Simulation summary

GdRuO4 in C2/c
functional: r2SCAN and HSE06
highest polar longitudinal optical phonon frequency: 770 cm-1

Zr5Fe2Pt in I4/mcm
functional: r2SCAN
formation energy: -0.28 eV per atom

TbNiGa in Pnma, (101)-oriented surface, top layer Tb, then TbNi
functional: r2SCAN
γ_surf: 1.15 J/m²

HfSeHBr in R3m
functional: r2SCAN+SOC
me*: 0.67 m_0

Sc3InO2 in Pmmn, (011)-oriented surface
functional: r2SCAN
remark: perhaps lowered by a distortion
γ_surf: 1.21 J/m²

ScTi3Ga3 in P63/m
functional: r2SCAN
total magnetic moment per atom: 0.00 μB/atom

Sb3Ga2PAs4 in Imm2
functional: PBEsol
lowest q = 0 optical phonon frequency ν_opt (minus sign if imaginary): -35.55 cm-1

Sr2ZrO3F2 in P4/nmm
functional: SevenNet-l3i5 (machine-learned potential)
lowest q = 0 optical phonon frequency ν_opt (minus sign if imaginary): -41.78 cm-1

berlinite (aluminum phosphate) in P3121, O vacancy, multiplicity 6, Wyckoff letter c, fractional position 0.12, 0.71, 0.27
functional: r2SCAN with HSE06 band edges
remark: further charges may be stable
E(2+/0) - E_VBM: 2.52 eV
E_CBM - E(2+/0): 5.20 eV

KCoO2 in P4/nmm
functional: r2SCAN+rVV10
remark: not the ground state
maximum local spin moment: 2.802 μB

Y6SnSb2 in P-62m
functional: r2SCAN+rVV10
saturation magnetization: 0.20 T
P(EF): -34 %

Nb5Ge3(110) deposited on BaTiF6(01-12)
functional: r2SCAN+rVV10 with HSE06 band edges
remark: this method failed a lab check: a barrier's change between two metals on one substrate
electron barrier height: 0.53 eV
hole barrier height: 6.11 eV

Ag2SnSeS2 in Cmc21
functional: r2SCAN+rVV10
DOS-weighted average of E − E_VBM over occupied Se 4p states: -3.29 eV
n(S 3p) per atom summed over filled states: 4.8
DOS-weighted average of E − E_VBM over occupied S 3p states: -3.10 eV

BaTeCl in C2/m
functional: HSE06
calculated VBM–CBM gap: 2.43 eV

La0.5Bi0.5ScO3/LaAl0.5Lu0.5O3 heterostructure on a (001) Sr0.5Pb0.5TiO3 substrate
functional: a dielectric-dependent hybrid + spin-orbit coupling
valence band lineup (La0.5Bi0.5ScO3 measured from LaAl0.5Lu0.5O3): 0.646 eV
calculated band gap of La0.5Bi0.5ScO3: 3.755 eV
calculated band gap of LaAl0.5Lu0.5O3: 6.629 eV

SrLa2SnO6 in R-3
functional: HSE06
calculated direct gap Eg^dir: 5.83 eV
calculated fundamental gap including spin–orbit effects: 5.34 eV
calculated smallest direct gap including spin–orbit coupling (SOC): 5.82 eV

AgZn2BO4 in I-42m
functional: r2SCAN
constant-volume specific heat (Cv, 298 K): 0.456 J/(g K)

CaMgPd2 in P4/mmm
functional: r2SCAN
mean atomic volume: 18.5 Å³ per atom

YPt8Sb2 in C2/m
functional: r2SCAN
intraband plasma frequency: 3.28 eV
vF,rms: 3.86 ×10⁵ m/s
figure of merit ρ0λ: 20.8 ×10⁻¹⁶ Ω m²
lowest plasma frequency ωp: 2.41 eV
maximum plasma frequency: 3.80 eV
resistivity–mean free path product along the best axis: 15.7 ×10⁻¹⁶ Ω m²

ScAg8 in I4/mmm
functional: r2SCAN
principal EFG component Vzz at the Sc site: -1.80 ×10²¹ V/m²
η of the EFG at Sc: 0.00
magnitude of CQ(Sc): 9.56 MHz
frequency of the uppermost Sc NQR line: 2.05 MHz

Ag7Cd in Fm-3m
functional: PBEsol
incompressibility: 113 GPa

Rb2Ag3PaBr12 in R-3m
functional: r2SCAN+rVV10
principal EFG component Vzz at the Rb site: 3.02 ×10²¹ V/m²
η of the EFG at Rb: 0.00
magnitude of CQ(Rb): 9.75 MHz
frequency of the uppermost Rb NQR line: 4.87 MHz
principal EFG component Vzz at the Ag site: 3.47 ×10²¹ V/m²

SrAu2Ga5 in C2/m
functional: r2SCAN
remark: metallic, and in good metals electrons carry most of the heat
Pugh's ratio B/G: 2.50
longitudinal sound velocity: 3.51 km s⁻¹
shear-wave speed cs: 1.79 km s⁻¹
mean sound speed: 2.01 km s⁻¹
θ_Debye: 220 K
lower limit of lattice thermal conductivity: 0.53 W/mK

BaCaGeSe4 in P21/m
functional: HSE06
calculated VBM–CBM gap: 2.42 eV

InAl3Sb4 in P-43m
functional: PET-OMat-S (machine-learned potential)
average lattice thermal conductivity at 300 K: 15.71 W/mK
isotropic average of the lattice thermal conductivity tensor at 300 K in the absence of isotopic disorder: 15.86 W/mK

silicon monoselenide (SiSe) in Cmc21
functional: ensemble Monte Carlo (on r2SCAN's valleys corrected by HSE06)
remark: with imaginary phonons left out
drop in electron drift velocity from its peak to its value at twice the peak field: 12 %
electron peak velocity v_peak: 0.79 10⁷ cm/s
applied field needed to bring electrons to 90% of their highest drift velocity: 83 kV/cm
electron drift mobility in the field direction from Monte Carlo simulation: 130 cm²/(V s)
average carrier energy for electrons under a 100 kV/cm applied field: 0.129 eV
average electron transit velocity for the first 50 nm traveled in a 100 kV/cm field: 0.80 10⁷ cm/s

CsRbKH3 in P21/m
functional: r2SCAN+rVV10
me*: 0.59 m_0

Sr2Ag3In6 in P-62m
functional: r2SCAN
C11: 80.6 GPa
C12: 42.6 GPa
C13: 34.3 GPa
C33: 70.7 GPa
C44: 20.5 GPa

SrPdO3 in C2/m, -1% isotropic strain within the (010) plane
functional: B3PW91
calculated VBM–CBM gap: 3.39 eV

coesite (silica) in C2/c, biaxially strained by +2.4% in the (100) plane, cell otherwise fixed
functional: r2SCAN
strain-induced change in total energy: 10.21 meV/atom
⟨σ∥⟩ (tension positive): 5.892 GPa

delta-aluminum oxyhydroxide in Pmn21
functional: vdW-DF-cx
G (polycrystalline average): 146 GPa
isotropic Young's modulus: 341 GPa
aggregate Poisson's ratio: 0.170
elastic constant C11: 410 GPa
elastic constant C12: 71.7 GPa
elastic constant C13: 91.3 GPa
lab value: shear modulus 145.2 GPa (single crystal, Brillouin scattering)

NbCoP in Pnma, neutral Co vacancy, under cobalt-rich conditions
functional: r2SCAN
unrelaxed formation energy E_f: 1.08 eV
change in total magnetization: -2.4 μB